DFT results

tetragonal PtAg2Zn3 [P4/mmm] was studied in HSE (remark: without LO-TO splitting), where its maximum zone-center phonon frequency (no LO-TO splitting) equals 191 1/cm.
Within BEEF-vdW, half-Heusler TiRhSb [F-43m] (remark: without LO-TO splitting) is found to have a maximum zone-center phonon frequency (no LO-TO splitting) of 219 1/cm.
Within rVV10, SbF3 [Ama2] (at 0.5 GPa) (remark: without LO-TO splitting) is found to have a maximum zone-center phonon frequency (no LO-TO splitting) of 519 1/cm.
Within GGA-PBEsol, orthorhombic GaAl3N2Sb2 [Cmm2] (remark: without LO-TO splitting) is found to have a maximum zone-center phonon frequency (no LO-TO splitting) of 746 1/cm.
orthorhombic Na2AgBr3 [Immm] was studied in r²SCAN (remark: without LO-TO splitting), where its maximum zone-center phonon frequency (no LO-TO splitting) equals 162 1/cm.
Within r²SCAN+U, monoclinic Ca3CoNb2O9 [P2_1/c] (remark: without LO-TO splitting) is found to have a maximum zone-center phonon frequency (no LO-TO splitting) of 800 1/cm.
Within r²SCAN, Sr6AlRu2O12 [C2/m] (remark: without LO-TO splitting) is found to have a maximum zone-center phonon frequency (no LO-TO splitting) of 782 1/cm.
ussingite (Na2AlSi3O8(OH)) was studied in r²SCAN (remark: without LO-TO splitting), where its maximum zone-center phonon frequency (no LO-TO splitting) equals 2356 1/cm.
Measurements on unstrained NaH2N (Fddd) find a highest zone-centre phonon of 3261 cm⁻¹ (powder, 295 K, Raman spectroscopy). Within PBEsol+D3(BJ), tetragonal NaH2N [P-42_1m] (-0.5% biaxial strain in the (001) plane) (remark: without LO-TO splitting) is found to have a maximum zone-center phonon frequency (no LO-TO splitting) of 3199 1/cm.
Within GGA-PBEsol, HfAuPtZn [F-43m] (remark: without LO-TO splitting) is found to have a maximum zone-center phonon frequency (no LO-TO splitting) of 141 1/cm.
monoclinic nickel trialuminide [C2/m] was studied in MEAM (force field) (remark: doubtful: it relaxed to a cell whose proportions differ from the given one's by over 8%; without LO-TO splitting), where its maximum zone-center phonon frequency (no LO-TO splitting) equals 389 1/cm.
Within Stillinger-Weber (force field), trigonal ZnCd2Se3 [P3m1] (-3% uniaxial strain along [0001]) (remark: without LO-TO splitting) is found to have a maximum zone-center phonon frequency (no LO-TO splitting) of 319 1/cm.
ZnGaAlSe4 [I-4] was studied in r²SCAN (remark: without LO-TO splitting), where its maximum zone-center phonon frequency (no LO-TO splitting) equals 368 1/cm.
Within GGA-PBEsol, orthorhombic Ca2PF [Pmmn] (remark: without LO-TO splitting) is found to have a maximum zone-center phonon frequency (no LO-TO splitting) of 341 1/cm.
When Fe2Mo3O8 (P63mc) is measured, the highest zone-centre phonon is 782 cm⁻¹ (5 K, infrared reflectivity). Within r²SCAN+U, orthorhombic Fe2Mo3O8 [Cmc2_1] (remark: has imaginary modes; without LO-TO splitting) is found to have a maximum zone-center phonon frequency (no LO-TO splitting) of 823 1/cm.
Within GGA-PBEsol, tetragonal Hf4W [I4/m] (remark: without LO-TO splitting) is found to have a maximum zone-center phonon frequency (no LO-TO splitting) of 157 1/cm.